Simulation summary

HSE06 gives Ba3SrNb2O9 (P-3m1) a calculated Eg (direct) of 4.50 eV and a calculated Eg (with SOC) of 4.43 eV.
r²SCAN predicts that Ba4MgAg3 (Pmm2) has a first-neighbor distance r(Mg–Ag) of 2.92 Å, a nearest-neighbour spacing d(Ag–Ag) of 2.96 Å, a first-neighbor distance r(Ba–Ag) of 3.45 Å and a first-neighbor distance r(Ba–Mg) of 3.60 Å.
r²SCAN predicts that SrRu2Zn2B (P4/mmm) has a magnetic moment at the Ru site of 0.25 Bohr magnetons.
r²SCAN gives L12 FePt3 (Pm-3m) a site magnetic moment (max.) of 3.61 Bohr magnetons, a saturation magnetisation μ_0M_s of 0.00 T, a Fermi-level spin polarization magnitude of 0.00 % and an energy of the lowest non-ferromagnetic order relative to the ferromagnetic state of -36 meV per magnetic atom. In experiments on it, the ordered moment is 3.3 μB (for Fe, neutron diffraction). In experiments on Fe0.25Pt0.75 (alloy, Fm-3m), the saturation moment per atom is 0.94 μB (4.2 K, magnetization).
WC gives Ni4Ag (R-3m) (on the lattice of Pd4Ag) a magnetic moment of 0.56 Bohr magnetons per atom.
r²SCAN+U shifted to the HSE06 gap predicts that Ba2Cu2FeF12 (P-1) has a static refractive index n(0) of 2.15, an ε∞ of 4.64, a refractive index n (λ = 589 nm) of 1.68, a long-wavelength birefringence of 1.075, a birefringence (λ = 589 nm) of 0.257 and a direct absorption onset at α = 1 μm⁻¹ of 0.75 eV.
r²SCAN gives Sr2Pt6AlB (R-3m) a Drude plasma energy ħΩ_p of 3.63 eV, an rms Fermi velocity ⟨v_F²⟩^(1/2) of 5.43 ×10⁵ m/s, a ρ0 × λ of 21.2 ×10⁻¹⁶ Ω m², a ħω_p,min of 2.69 eV, a ħω_p (max) of 4.02 eV and a resistivity × MFP along the best axis of 18.1 ×10⁻¹⁶ Ω m².
r²SCAN predicts that TlTaWO6 (Ima2) has a main component Vzz of the EFG tensor at Tl of 9.16 ×10²¹ V/m², an EFG asymmetry parameter η at the Tl site of 0.13, a main component Vzz of the EFG tensor at Ta of -10.9 ×10²¹ V/m², an EFG asymmetry parameter η at the Ta site of 0.58, a Ta NQCC (absolute value) of 832 MHz and a frequency of the uppermost Ta NQR line of 172 MHz.
r²SCAN predicts that Al substituting for Sn in La4Sn3 (I-43d) (1 in 12) has a unit-cell parameter a of 9.831 Å, a ⟨dNN⟩ (dopant site, 8-fold coordination) of 3.394 Å and a relative change in volume per atom of -0.452 %.
r²SCAN+rVV10 predicts that a random substitutional alloy of Mo0.65Ru0.35S2 (R3m) has a formation energy from the elements of -0.71 eV/atom.
PET-OMat-S (machine-learned potential) predicts that Ti2NiAl3 (R-3m) (fixed Ti2PdAl3 cell) has a minimum optical phonon frequency ω_min at the Γ point (imaginary modes negative) of 103.3 cm⁻¹.
HSE06 with r²SCAN's spin-orbit shift predicts that ZrS2 on ZrSeS has a calculated band gap Eg of ZrSeS of 1.38 eV and a calculated band gap Eg of ZrS2 of 1.98 eV.
r²SCAN gives LaB2C2 (I4/mcm) a calculated VBM–CBM gap of 0.00 eV.
r²SCAN+U predicts that Cu3Ni(OH)6Cl2 (R-3m) has a magnetic moment of 0.00 Bohr magnetons per atom.
r²SCAN+rVV10 with HSE06 band edges gives Sb on Ca's site in Ca2Sb2S5 (P21/c) (site 4e at 0.11 0.22 0.31) an unpaired-electron count n_unp at a net charge of +1 of 0.00, an unpaired-electron count n_unp at a net charge of 0 of 1, an unpaired-electron count n_unp at a net charge of -1 of 0.00 and an unpaired-electron count n_unp at a net charge of -3 of 0.00.
r²SCAN+rVV10 predicts that trigonal SiTe2(10-10) grown on stannite-type Cu2CdGeTe4(110) has a shortest nearest-neighbor distance across the interface of 2.50 Å and a dipole potential step across the interface of -0.42 eV.
r²SCAN predicts that HfNi4Be2Si2 (P4/mmm) has a formation energy from the elements of -0.60 eV/atom.
r²SCAN with HSE06 band edges predicts that interstitial O (O_i) in Bi14O16(SeO4)5 (C2) (remark: further charges may be stable) has an unpaired-electron count n_unp at a net charge of +1 of 1, an unpaired-electron count n_unp at a net charge of 0 of 0.00 and an unpaired-electron count n_unp at a net charge of -2 of 0.00.
r²SCAN+rVV10 gives HoErOsB6(010) surface (Pbam) a surface energy per unit area of 3.06 J m⁻².
r²SCAN+D3(BJ)-ATM+SOC predicts that C10H10Cl4N2Pt (C2/m) has a calculated VBM–CBM gap of 0.72 eV.
r²SCAN predicts that YMgFe2 (P4/nmm) has a site magnetic moment (max.) of 2.80 Bohr magnetons, a saturation magnetisation μ_0M_s of 0.00 T, a Fermi-level spin polarization magnitude of 0.00 % and an energy of the lowest non-ferromagnetic order relative to the ferromagnetic state of -15 meV per magnetic atom.
r²SCAN gives Ba2Sr3Sn4 (P21/c) a magnetic moment of 0.09 Bohr magnetons per atom.
r²SCAN gives Pd6Au5Sn (Immm) a N(EF) with SOC of 0.26 per eV per atom.
r²SCAN gives Ni4Pd5Ag (P4/mmm) a saturation magnetisation μ_0M_s of 0.43 T and a spin polarization ratio at the Fermi level of -73 %.